Simulation summary

r2SCAN with HSE06's shift gives tin gallium indium oxide glass (Ga/(Sn+Ga+In) = 0.17, In/(Sn+Ga+In) = 0.08) (remark: a learned potential made the glass) a calculated E$_{Tauc}$ of 2.358 eV and an index of refraction at 633 nm of 2.029.

r2SCAN+U gives KVOF$_{3}$ (#62) (remark: without LO-TO splitting) a highest Γ-point phonon frequency of 1061 cm⁻¹.

HSEsol predicts that the (11-20) surface of CsY$_{2}$TlSe$_{4}$ (cesium yttrium thallium selenide) (#187) (6.2 Å film) has a calculated smallest direct gap of 2.345 eV.

r2SCAN+U+rVV10 gives Fe$_{2}$SnBr$_{8}$ (iron tin bromide) (#12) a Néel transition temperature of 27 K, a magnetic transition temperature (MFA) of 57 K, a Curie-Weiss temperature θ$_{CW}$ of -116 K, a spin wave (SW) bandwidth W$_{SW}$ of 6.0 meV, a maximum spin-wave velocity of 3.1 km s⁻¹ and a lowest magnon propagation speed of 1.9 km s⁻¹.

r2SCAN predicts that KSnS2 (R-3m) has a crystal density of 3.613 g/cm3, an average nearest-neighbor distance ⟨d$_{NN}$⟩ of 2.857 Å, a lattice parameter a of 3.982 Å, a lattice parameter c of 22.29 Å and a mean distance d$_{avg}$ of the 6 nearest atoms from the Sn site of 2.746 Å. When it is measured, a = 3.67, c = 25.61 Å (diffraction).

r2SCAN+U gives K4LaPu3O12 (C2/m) an energy above the convex hull of 44 meV per atom and a crystal density of 6.29 g/cm3.

r2SCAN gives intermetallic YCuGa$_{4}$ (#63) a ratio of absorption cross-section to particle volume for a small sphere suspended in water at wavelengths of 400 to 700 nm of 10 μm²/μm³ and a ratio of absorption cross-section to particle volume for a small sphere suspended in water at wavelengths of 700 to 1350 nm of 3.3 μm²/μm³.

r2SCAN gives the (111) intermetallic Fe$_{8}$Co$_{2}$Ga surface (#12) an E$_{surf}$ of 2.47 J m⁻².